r2SCAN+rVV10 shifted to the HSE06 gap predicts that C7H8O4 [P21/c] has a c-axis refractive index at 589 nm of 1.56, a refractive index n_b at 589 nm of 1.65 and a refractive index at 589 nm normal to the bc plane of 1.69.
r2SCAN+U shifted to the HSE06 gap gives tetragonal KMoO(PO4)Cl [P4/nmm] a real part of the refractive index at 589 nm with the electric field perpendicular to c of 1.75 and a c-axis refractive index at 589 nm of 1.92.
r2SCAN+U shifted to the HSE06 gap predicts that rhombohedral Rb2Ni(CO3)2 [R-3m] has a real part of the refractive index at 589 nm with the electric field perpendicular to c of 1.73 and a c-axis refractive index at 589 nm of 1.55.
r2SCAN shifted to the HSE06 gap predicts that rhombohedral Ba7Pt(BO3)6 [R-3] has a real part of the refractive index at 589 nm with the electric field perpendicular to c of 1.85 and a c-axis refractive index at 589 nm of 1.87.
r2SCAN shifted to the HSE06 gap predicts that NaAlGe2O6 [C2/c] has an index of refraction for a-polarized light (589 nm) of 1.64, a refractive index n_b at 589 nm of 1.64 and a n(589 nm, E ⊥ ab) of 1.65.
r2SCAN shifted to the HSE06 gap predicts that RbBe2RhF8 [R-3m] has a real part of the refractive index at 589 nm with the electric field perpendicular to c of 1.44 and a c-axis refractive index at 589 nm of 1.46.
r2SCAN+rVV10 shifted to the HSE06 gap predicts that orthorhombic KCeUS4 [Imma] has an index of refraction for a-polarized light (589 nm) of 2.19, a refractive index n_b at 589 nm of 2.07 and a c-axis refractive index at 589 nm of 2.10.
r2SCAN shifted to the HSE06 gap predicts that monoclinic KTlCO3 [C2/c] has a refractive index at 28° from [001] at a wavelength of 589 nm of 1.74, a n (λ = 589 nm, E at 20° to a) of 1.89 and a refractive index n_b at 589 nm of 1.92.
r2SCAN shifted to the HSE06 gap gives monoclinic InVO4 (indium orthovanadate) [C2/m] a refractive index at 25° from [001] at a wavelength of 589 nm of 2.14, a n (λ = 589 nm, E at 42° to a) of 2.32 and a refractive index n_b at 589 nm of 2.47.
r2SCAN shifted to the HSE06 gap predicts that monoclinic Cs2KMn(CN)6 [P21/c] has a refractive index at 17° from [001] at a wavelength of 589 nm of 1.61, a refractive index n_b at 589 nm of 1.61 and a n (λ = 589 nm, E at 51° to a) of 1.62.
r2SCAN shifted to the HSE06 gap gives monoclinic Na2RuO4 [P21/c] a refractive index at 18° from [001] at a wavelength of 589 nm of 2.20, a n (λ = 589 nm, E at 47° to a) of 2.21 and a refractive index n_b at 589 nm of 2.52.
r2SCAN shifted to the HSE06 gap gives LiSnSbS4 [Imma] an index of refraction for a-polarized light (589 nm) of 2.51, a refractive index n_b at 589 nm of 2.74 and a c-axis refractive index at 589 nm of 2.79.
r2SCAN shifted to the HSE06 gap predicts that TiSi2O6 [C2/c] has a refractive index at 4° from [001] at a wavelength of 589 nm of 1.78, a refractive index n_b at 589 nm of 1.84 and an index of refraction at 589 nm approximately perpendicular to the bc-plane of 1.88.
r2SCAN shifted to the HSE06 gap predicts that monoclinic Rb2In2SnO6 [C2/m] has a n(589 nm, E ⊥ ab) of 1.79, a refractive index n_b at 589 nm of 1.87 and an index of refraction for a-polarized light (589 nm) of 1.87.
In experiments on KSCN (Pbcm), the refractive index is 1.66 (at 589 nm). r2SCAN shifted to the HSE06 gap predicts that orthorhombic potassium sulfocyanate has an index of refraction for a-polarized light (589 nm) of 1.89, a refractive index n_b at 589 nm of 1.94 and a c-axis refractive index at 589 nm of 1.58.
r2SCAN shifted to the HSE06 gap gives monoclinic K2Na3OsO6 [C2/m] a refractive index n_b at 589 nm of 1.65, a n (λ = 589 nm, E at 19° to a) of 2.01 and a refractive index at 42° from [001] at a wavelength of 589 nm of 2.25.
r2SCAN shifted to the HSE06 gap gives monoclinic CsIr(SO4)2 [C2/m] a n (λ = 589 nm, E at 39° to a) of 1.72, a refractive index at 31° from [001] at a wavelength of 589 nm of 1.74 and a refractive index n_b at 589 nm of 1.75.
In the lab, NiCO3 (R-3c) shows a refractive index of 1.93 (at 589 nm, in the basal plane, optical examination in visible light). In the lab, NiCO3 (calcite type, R-3c) shows a refractive index of 1.721 (at 589 nm, along c). r2SCAN+U shifted to the HSE06 gap predicts that orthorhombic NiCO3 (nickelous carbonate) [Pna21] has an index of refraction for a-polarized light (589 nm) of 1.75, a refractive index n_b at 589 nm of 1.82 and a c-axis refractive index at 589 nm of 1.84.
r2SCAN+rVV10 shifted to the HSE06 gap gives monoclinic Tl(HF)2(AsF6)F2 [P21/c] a n(589 nm, E ⊥ ab) of 1.52, a refractive index n_b at 589 nm of 1.52 and an index of refraction for a-polarized light (589 nm) of 1.55.
r2SCAN shifted to the HSE06 gap gives orthorhombic Ba2SrBi6Ta6O27 [Immm] an index of refraction for a-polarized light (589 nm) of 2.34, a refractive index n_b at 589 nm of 2.33 and a c-axis refractive index at 589 nm of 2.28.
r2SCAN+U shifted to the HSE06 gap gives tetragonal MgCoGaO4 [P4122] a real part of the refractive index at 589 nm with the electric field perpendicular to c of 2.08 and a c-axis refractive index at 589 nm of 2.07.
r2SCAN shifted to the HSE06 gap predicts that BaZnPF [P4/nmm] has a real part of the refractive index at 589 nm with the electric field perpendicular to c of 2.91 and a c-axis refractive index at 589 nm of 2.54.
r2SCAN+U+rVV10 shifted to the HSE06 gap gives monoclinic NaTlFe2I8 [C2/m] a n (λ = 589 nm, E at 41° to a) of 2.55, a n(589 nm) at 13° from the b axis of 2.62 and a refractive index at 39° from [001] at a wavelength of 589 nm of 2.73.
r2SCAN+rVV10 shifted to the HSE06 gap gives triclinic C16H12AgClN2O4S [P-1] a n(589 nm) at 31° from the b axis of 1.75, a n (λ = 589 nm, E at 5° to a) of 1.87 and a principal refractive index at 589 nm (axis nearly normal to the ab plane) of 2.03.
r2SCAN shifted to the HSE06 gap predicts that rhombohedral Cs2BaP2O6 [R-3m] has a real part of the refractive index at 589 nm with the electric field perpendicular to c of 1.71 and a c-axis refractive index at 589 nm of 1.70.
r2SCAN+rVV10 shifted to the HSE06 gap gives hexagonal BaCdOSe [P63mc] a real part of the refractive index at 589 nm with the electric field perpendicular to c of 2.41 and a c-axis refractive index at 589 nm of 2.20.
r2SCAN+U shifted to the HSE06 gap predicts that KCoTeO6 [P312] has a real part of the refractive index at 589 nm with the electric field perpendicular to c of 2.82 and a c-axis refractive index at 589 nm of 2.23.
r2SCAN+U shifted to the HSE06 gap gives rhombohedral LiY2FeO6 [R-3] a real part of the refractive index at 589 nm with the electric field perpendicular to c of 2.74 and a c-axis refractive index at 589 nm of 2.76.
r2SCAN+rVV10 shifted to the HSE06 gap predicts that monoclinic C12H8Ag2N4 [C2/c] has a n (λ = 589 nm, E at 42° to a) of 1.91, a refractive index at 11° from [001] at a wavelength of 589 nm of 2.12 and a refractive index n_b at 589 nm of 2.42.
r2SCAN+U shifted to the HSE06 gap predicts that tetragonal GaGeMoO6 [P42nm] has a real part of the refractive index at 589 nm with the electric field perpendicular to c of 2.42 and a c-axis refractive index at 589 nm of 2.59.
r2SCAN+rVV10 shifted to the HSE06 gap gives AgIn2SbTe2 [Cmc21] an index of refraction for a-polarized light (589 nm) of 3.90, a refractive index n_b at 589 nm of 3.19 and a c-axis refractive index at 589 nm of 3.43.
r2SCAN shifted to the HSE06 gap predicts that rhombohedral Ag3SF [R3] has a real part of the refractive index at 589 nm with the electric field perpendicular to c of 2.62 and a c-axis refractive index at 589 nm of 2.75.